First-principles data

formula; symmetry; functional; Sommerfeld coefficient γ [mJ/(mol K²)]; expt.
ScC; C2/c; PBEsol with the coupling to phonons; 2.43; ScC (Fm-3m): Sommerfeld coefficient 6 mJ/(mol K²) (low-temperature specific heat)
tetragonal Ta2Se; No. 129; PBEsol with the coupling to phonons; 10.21; Sommerfeld coefficient 12.39 mJ/(mol K²) (from the low-temperature heat capacity, on a polycrystal)
tetragonal NbB2; No. 141; PBEsol with the coupling to phonons; 3.86; NbB2 (P6/mmm): Sommerfeld coefficient 2.22 mJ/(mol K²) (roughly, below 10 K, by relaxation calorimetry, on a polycrystal)
C40 NbSi2; P6222; PBEsol with the coupling to phonons; 3.48; Sommerfeld coefficient 3.45 mJ/(mol K²) (low-temperature specific heat)
cubic ZrB12; No. 225; PBEsol with the coupling to phonons; 4.71; Sommerfeld coefficient 4.4 mJ/(mol K²) (at low temperatures, from the heat capacity, on a single crystal)
cubic NbO; No. 221; PBEsol with the coupling to phonons; 2.65; Sommerfeld coefficient 2.48 mJ/(mol K²) (ordered defect NaCl)